According to DFT (r2SCAN), Al2Cu2SO3 (space group Pm, No. 6) has a volume per atom of 11 Å3/atom.
At the r2SCAN+U level, MnCuSiO4 (space group Pnma, No. 62) shows a volume per atom of 11 Å3/atom.
At the DFT (r2SCAN) level, Ti2NbFe9 (space group R-3m) shows a volume per atom of 13 Å3/atom.
According to DFT (PBEsol), SrLi2Na2P2 (space group R-3m, No. 166) has a volume per atom of 20 Å3/atom.
At the optB88-vdW level, Ca2SCl2 (space group P-3m1) shows a volume per atom of 25 Å3/atom.
At the DFT (PBEsol) level, NaO3 (space group P21, No. 4) (pressure: 20 GPa) (remark: doubtful: the cell's symmetry or starting geometry may have kept it from a lower structure) shows a volume per atom of 9 Å3/atom. As measured, NaO3 (Imm2) at ambient pressure has a volume of 13.33 Å³/atom (diffraction).
At the DFT (PBEsol) level, Hg3SeTe2 (space group I-4m2, No. 119) (pressure: 4 GPa) shows a volume per atom of 30 Å3/atom.
According to hybrid DFT (HSE06), YAuCu (space group I4mm) has a volume per atom of 20 Å3/atom.
At the hybrid DFT (HSE06) level, GePo3O8 (space group Ia-3, No. 206) shows a volume per atom of 13 Å3/atom.
According to DFT (r2SCAN), NiV (space group Pm-3m) has a volume per atom of 12 Å3/atom.
According to DFT (r2SCAN), Cd4MgS4Te (space group I-4m2, No. 119) has a volume per atom of 27 Å3/atom.
At the DFT (r2SCAN) level, AsTeS2 (space group P1, No. 1) shows a volume per atom of 32 Å3/atom.
According to r2SCAN+rVV10, C18H17NO2S (space group P21, No. 4) has a volume per atom of 9 Å3/atom.
At the DFT (r2SCAN) level, InGaAl2O6 (space group C2/c) shows a volume per atom of 12 Å3/atom.
At the HISS level, VNbB8 (space group C2/m, No. 12) shows a volume per atom of 8 Å3/atom.
According to DFT (r2SCAN), Cu3CrTeSe3 (space group R3m, No. 160) has a volume per atom of 23 Å3/atom.
At the DFT (r2SCAN) level, PuSb (space group Fm-3m, No. 225) shows a volume per atom of 32 Å3/atom. Experiment gives it a volume of 30.39 Å³/atom (diffraction).
According to r2SCAN+rVV10, CdSe (space group P3221) has a volume per atom of 24 Å3/atom. Experimentally, CdSe (P63mc) has a volume of 28.05 Å³/atom (diffraction).
According to r2SCAN+rVV10, SbAs3Te6 (space group P21/m, No. 11) has a volume per atom of 31 Å3/atom.
According to DFT (r2SCAN), Au2RuLa8C (space group P-1, No. 2) has a volume per atom of 30 Å3/atom.
According to r2SCAN+U, TiFe2O5 (space group Cmc21, No. 36) has a volume per atom of 16 Å3/atom. Experimentally, TiFe2O5 (C2/c) has a volume of 10.43 Å³/atom (diffraction).
According to DFT (r2SCAN), Mg2AgAu2 (space group P4/mbm) has a volume per atom of 18 Å3/atom.
According to DFT (r2SCAN), Mn2AgS4 (space group P2/m, No. 10) has a volume per atom of 19 Å3/atom.
According to DFT (r2SCAN), Y2FeNiSi4 (space group Amm2) has a volume per atom of 16 Å3/atom.